Simulation summary

Co3Cr4(PO4)6 in P-1, no. 2 by hybrid DFT (HSE06) => electronic permittivity 3.35, refractive index 1.83, birefringence 0.045, reflectance below the gap 0.086, electronic polarisability 42.0 Å³ per formula unit
praseodymium bromide (PrBr2) in R3m, no. 160 by hybrid DFT (HSE06) (remark: 4f moments left out) => sizes of the largest moments within atomic spheres (Pr) 0.33 μB
perovskite SrSnO3 in Pnma, no. 62, +3.6% shear strain between [001] and [010] by RS-DDH => computed band gap 4.35 eV [measured: unstrained SrSnO3 (Pnma): band gap = 4.1 eV]
a-HfO2 with a largely disordered CaW metal gate, interfacial oxygen 2 nm⁻² by DFT (r2SCAN) (remark: a learned potential made the glass; this method failed its lab check) => effective work function 3.429 eV
monoclinic Ca3SiO5 in Cm, no. 8 by DFT (r2SCAN) => energy above hull 56 meV/atom, cohesive energy 6.04 eV/atom, density 3.19 g/cm³ [measured: Ca3SiO5 (phase not stated): density = 3.15 g/cm³]
Sr-Zn-Ga compound Sr3Zn2Ga2 in C2/m, no. 12 by DFT (r2SCAN) => elastic constant (C11) 54.4 GPa, elastic constant (C12) 19.8 GPa, elastic constant (C13) 22.1 GPa, elastic constant (C22) 63.8 GPa, elastic constant (C23) 17.0 GPa, elastic constant (C33) 63.6 GPa
Y-Ni-Ir-In compound Y3NiIr2In3 in P-62m, no. 189, single manganese impurity atom by DFT (r2SCAN) (remark: it replaces In) => heat of solution at saturation 0.36 eV, change of volume -4.5 Å³ per solute atom, solute moment 4.0 μB
Ag2AsGaO4 in P-3m1, no. 164, on the lattice of Ag2InGaO4 by hybrid DFT (HSE06) => computed smallest direct gap 2.503 eV
cubic CeO2, hole carriers by HSE06 + SOC => highest power factor over relaxation time (300 K) 60 ×10¹⁰ W/(m K² s), highest power factor over relaxation time (600 K) 120 ×10¹⁰ W/(m K² s), highest power factor over relaxation time (900 K) 150 ×10¹⁰ W/(m K² s)
FeP2TeO8 in P-1, no. 2 by r²SCAN+U => bulk over shear modulus 1.13, longitudinal sound speed 3.35 km/s, transverse sound speed 2.13 km/s, mean sound speed 2.34 km/s, Debye temperature 289 K, minimum lattice thermal conductivity 0.73 W/(m K)
orthorhombic BaPd (010) on top of orthorhombic PtGe2 (101) by r²SCAN+rVV10 => work of separation 1.79 J/m², shortest distance across 2.58 Å, contact potential -2.59 eV
Mg-Hg-Ag compound Mg3HgAg2 in P4/mmm, no. 123 by DFT (PBEsol) (remark: without LO-TO splitting) => top optical phonon 247 cm⁻¹
Mn2FeGa in F-43m, -3% biaxial strain in the (001) plane by PET-OMat-S (machine-learned potential) => energy relative to the unstrained cell 9.682 meV/atom, mean in-plane stress, positive in tension -3.346 GPa
tungsten niobium carbide (W3NbC4) in P-6m2, no. 187 by DFT (r2SCAN) => resistivity from phonons at 300 K (in the basal plane) 19.71 μΩ cm, resistivity from phonons at 300 K (along c) 72.05 μΩ cm, electron-phonon coupling constant λ 0.349, electrons' mean free path at 300 K 7.685 nm
CaCoRuC2 in I-4m2 by DFT (r2SCAN) => unscreened plasma energy of free electrons 3.88 eV, least unscreened plasma energy over polarisations 3.30 eV, lowest plasmon 12.57 eV, sunlight absorbed by an opaque piece 56 %, daylight through a 10 nm film 36 %, width of hyperbolic range 0.00 eV
bismuth scandium molybdenum oxide (BiScMoO6) in P-31c, no. 163 by DFT (r2SCAN) (remark: has imaginary modes; without LO-TO splitting) => top optical phonon 747 cm⁻¹
AsS in Pbcn, no. 60, H in an interstitial position (H_i), in the growth that favours it most by r²SCAN+rVV10 with HSE06 band edges => formation energy with Fermi level at valence band top (charge +1) 0.67 eV, formation energy with Fermi level at valence band top (charge -1) 2.30 eV
TlH2N in P2_1/m, no. 11, +1.5% biaxial strain in the (001) plane by B1WC (remark: doubtful: a label or description may not fit the structure that was computed) => computed smallest direct gap 1.871 eV
barium zirconium titanium sulfide (Ba2ZrTiS6) in R-3m, no. 166 by hybrid DFT (HSE06) => computed band gap 0.65 eV
Au2O(SeO3)2 in Pba2, no. 32, Ni dopant on an Au site (NiAu) by r²SCAN+rVV10 with HSE06 band edges => zero phonon line (hole capture at charge -1) 1.91 eV, relaxation energy (hole capture at charge -1) 0.19 eV, mean phonon energy (hole capture at charge -1) 80 meV, classical barrier to nonradiative capture (hole capture at charge -1) 3.95 eV, emission peak if radiative (hole capture at charge -1) 1.72 eV, emission width at 300 K (hole capture at charge -1) 0.30 eV
Sn3TeS8 in R-3m by r²SCAN+rVV10 => hole mass (in the ab plane) 0.64 m_e, hole mass (along c) 2.9 m_e
KErSnCl6 in P312 by r²SCAN+rVV10 shifted to the HSE06 gap => refractive index at long wavelengths 1.81, electronic permittivity 3.26, refractive index at 589 nm 1.85, birefringence at long wavelengths 0.061, birefringence at 589 nm 0.070, Abbe number 23
Zr-Ni-Rh compound ZrNiRh2 in P4/mmm, no. 123 by DFT (r2SCAN) => volume 14.5 Å³ per atom
SnGe2SiO8 in P-4, no. 81 by DFT (PBEsol) => volume 16.9 Å³ per atom
Hf2SnGeO8 in Cmmm, no. 65 by DFT (PBEsol) => static permittivity 18.7
magnesium rhodium phosphide (MgRh2P2) in I4/mmm, no. 139 by DFT (r2SCAN) => elastic constant (C11) 230 GPa, elastic constant (C12) 134 GPa, elastic constant (C13) 123 GPa, elastic constant (C33) 294 GPa, elastic constant (C44) 40.2 GPa, elastic constant (C66) 78.1 GPa
Co-Cu-Al compound Co5CuAl4 in P4/mmm, no. 123, at 2.5 GPa by vdW-DF2 => computed band gap 0.00 eV
C14H18N12NiO8 in P-1 by r²SCAN+rVV10 => electron mass (at 9° from [01−1]) 5.0 m_e, electron mass (at 9° from the normal to the bc plane) 9.5 m_e, electron mass (at 8° from [011]) 23 m_e
chromium nitride (Cr3N) in P6_322, no. 182, -3% biaxial strain in the (0001) plane by r²SCAN+rVV10 => density of states within about 0.2 eV of the Fermi level 0.840 states/eV per atom, energy relative to the unstrained cell 29.74 meV/atom, mean in-plane stress, positive in tension -16.73 GPa
Co-Au-Ni-Cu compound CoAu4Ni2Cu in P4mm, no. 99 by EAM (force field) => lowest optical phonon at the zone centre (negative if imaginary) 44.68 cm⁻¹
α-Zn3P2 in P4_2/nmc, no. 137 by DFT (r2SCAN) => isochoric specific heat at 298 K 0.444 J/(g K)
Ni(SeO3)2 in P2_1/c, no. 14 by DFT (r2SCAN) => r2SCAN gap without the coupling 1.27 eV